Calculated properties

[r2SCAN+rVV10] K3YPu2Te6 in #12: E_hull = 0.0 meV per atom, atomization energy per atom = 3.99 eV/atom, crystallographic density Dx = 5.61 g/cc
[r2SCAN+U shifted to the HSE06 gap] Fe2TiV3(PO4)6 in P1: calculated onset–gap separation (E_onset − E_gap) = 0.01 eV, E_onset (direct absorption, α = 10/μm) = 1.63 eV, direct absorption coefficient at 589 nm = 2.6 per μm, maximum theoretical PV efficiency for a 0.5-micrometer-thick absorber (direct absorption only) = 20.4 %
[DFT-r2SCAN] RhCuZnGa in #47: maximum ρλ over the transport axes = 9.22 ×10⁻¹⁶ Ω m²
[DFT-HSE06] Pb2Si3Ge5 in R3m, on the lattice of Sn2Si3Ge5: calculated Eg = 0.0 eV
[r2SCAN+rVV10] Ba2Zn2As3 in #12, 300 K: lattice contribution to the thermal conductivity parallel to a = 1.7 W/(m K), κL along b = 2.4 W/(m K), c-axis phonon thermal conductivity kph = 1.6 W/(m K)
[DFT-HSE06] tetragonal garnet CaGeO3: calculated Eg = 4.6 eV
[DFT-HSE06] Al2WO6 in #162: calculated Eg = 3.9 eV
[PET-MAD-S 1.6 (machine-learned potential)] alpha-AgGaO2 in R-3m, -1% uniaxial strain along [0001]: cell volume per atom = 12 Å3/atom; vs observed: unstrained AgGaO2 (Pna21): volume 13.59 Å³/atom (293 K, diffraction)